DFT results

WRu3Al2 in P4/mmm, +2% biaxial (100) strain at constant perpendicular cell length by GGA-PBEsol (remark: without LO-TO splitting) -> highest Γ-point phonon frequency 333 cm-1
MnCo3Pd2Ni2 in P-4m2 by GGA-PBEsol (remark: without LO-TO splitting) -> highest Γ-point phonon frequency 261 cm-1
tetragonal diplatinum silicide, +1.8% [110]/[001] shear strain by r²SCAN (remark: without LO-TO splitting) -> highest Γ-point phonon frequency 340 cm-1
omeiite (OsAs2) in Pnnm by r²SCAN (remark: without LO-TO splitting) -> highest Γ-point phonon frequency 322 cm-1
β-BaZn2P2 by r²SCAN (remark: without LO-TO splitting) -> highest Γ-point phonon frequency 307 cm-1
K2NaInI4 in P2/m, +0.75% uniaxial strain along [010] by GGA-PBEsol (remark: without LO-TO splitting) -> highest Γ-point phonon frequency 131 cm-1
Hf3Rh2CuGaAl2 in Amm2 by PET-OMAD-S (machine-learned potential) (remark: without LO-TO splitting) -> highest Γ-point phonon frequency 302 cm-1
BeCdSn2SbAs3 in Cm, -2.4% (001) biaxial strain by r²SCAN (remark: without LO-TO splitting) -> highest Γ-point phonon frequency 485 cm-1
fluorite ceria, +1.5% (111) biaxial strain by GGA-PBEsol (remark: without LO-TO splitting) -> highest Γ-point phonon frequency 427 cm-1 [lab value: unstrained CeO2 (fluorite, Fm-3m): highest zone-centre phonon 465 cm⁻¹]
CuFeV2O7 in C2 by r2SCAN+U (remark: without LO-TO splitting) -> highest Γ-point phonon frequency 894 cm-1
NiPtF6 in R-3, -1.5% biaxial strain in the (10-10) plane by r²SCAN (remark: without LO-TO splitting) -> highest Γ-point phonon frequency 592 cm-1
La2CuTiO6 in P21/c by r²SCAN (remark: without LO-TO splitting) -> highest Γ-point phonon frequency 691 cm-1
AuGaSe2 in P42/m, -1% (110) biaxial strain by HSE (remark: without LO-TO splitting) -> highest Γ-point phonon frequency 292 cm-1
Ba2CN2I2 in C2/m by GGA-PBEsol (remark: without LO-TO splitting) -> highest Γ-point phonon frequency 2004 cm-1
Ta2NbW2V4 in C2/m by PET-OMAD-S (machine-learned potential) (remark: without LO-TO splitting) -> highest Γ-point phonon frequency 256 cm-1
Ca2Mn2O2SeS in Cm by r²SCAN (remark: without LO-TO splitting) -> highest Γ-point phonon frequency 539 cm-1
γ-TiCu, +1.5% [100]/[001] shear strain by HISS (remark: without LO-TO splitting) -> highest Γ-point phonon frequency 331 cm-1
MgPt2Zn2Ga2 in R-3m by PET-MAD-S 1.6 (machine-learned potential) (remark: without LO-TO splitting) -> highest Γ-point phonon frequency 284 cm-1
SrMn2Sb2 in P-3m1, +2% (0001) biaxial strain by r²SCAN (remark: not the ground state; doubtful: it relaxed to a cell whose proportions differ from the given one's by over 8%; without LO-TO splitting) -> highest Γ-point phonon frequency 177 cm-1
Pt2Cu2Al in I4/mmm, constrained to the Co2Cu2Al lattice by PET-OMat-S (machine-learned potential) (remark: without LO-TO splitting) -> highest Γ-point phonon frequency 416 cm-1
ScMn6Ge6 in P6/mmm by r²SCAN (remark: without LO-TO splitting) -> highest Γ-point phonon frequency 344 cm-1
Ba2CaCl6 in P-62m, constrained to the Ba2SrCl6 lattice by r²SCAN (remark: without LO-TO splitting) -> highest Γ-point phonon frequency 227 cm-1
ordered Mg2Ta0.5Nb0.5N3 in Cm, +2.4% (100) biaxial strain by GGA-PBEsol (remark: without LO-TO splitting) -> highest Γ-point phonon frequency 829 cm-1
ordered Mg0.5Zn0.5O in Pmn21 by GGA-PBEsol (remark: without LO-TO splitting) -> highest Γ-point phonon frequency 581 cm-1